Crystal	Space group	System	Method	Theoretical energy gap [eV]	experimental value
SrCuO2	Cmcm	at 10 GPa	SG4	0.00	SrCuO2 (Cmcm): optical gap = 1.42 eV (roughly, for light polarised along the Cu–O chains, at 300 K, by optical absorption and photoreflectance, on a single crystal)
phenanthrene (C14H10)	-	2 GPa	N12-SX	3.44	-
tetragonal Zr2MnZn	P4/mmm	7.5 GPa	N12-SX	0.00	-
tetragonal Ti3Ge	I4/mmm	-	DFT-HSE06	0.00	-
monoclinic Ba2Bi5As	Cm	-	DFT-PBEsol	0.00	-
CdTa2O6	P42/mnm	-	DFT-PBEsol	2.72	-
KLaHf2O6	P4/mmm	on the lattice of KLaTi2O6	DD-r2SCANH	6.07	-
tetragonal SrMn2Bi2	I4/mmm	0.5 GPa	optB86b-vdW	0.00	-
C4H10NO5Re	Pca21	-	rVV10	3.67	-
La3NTe3	C2/m	-	DFT-HSE06	1.75	-
BiFe2ScO6	R3	-	DFT-HSE06	3.05	-
tetragonal Ti2W2CN	I-4m2	-	TPSS	0.00	-
cubic LiTl2AlF6	Fm-3m	-	DFT-HSE06	5.51	-
monoclinic lanthanum sesquisulfide (La2S3)	P21/m	-	DFT-HSE06	2.01	La2S3 (phase not stated): band gap = 2.8 eV
orthorhombic ordered Ga0.2Al0.8P	Imm2	constrained to the GaAl4As5 lattice	DD-r2SCANH	2.66	-
LuScSi2O7	C2/m	randomly mixed alloy	DFT-HSE06	6.48	-
tetragonal RaMn2As2	I4/mmm	-	DFT-HSE06	1.10	-
orthorhombic InSbS3	Pnma	-	HSE06+D3	2.04	-
Mg3WO6	Pa-3	-	DFT-HSE06	5.19	-
monoclinic CuNi2Te3	P21/m	-	DFT-HSE06	0.00	-
Ca2Co3Au	R-3m	-	PBEsol+DMFT	0.00	-
tetragonal Sr3AlSbO7	I4mm	-	DFT-HSE06	2.86	-
monoclinic Sn5F12	P21/c	-	DFT-r2SCAN	3.90	-
CsBrO4	I41/amd	-	DFT-HSE06	5.61	-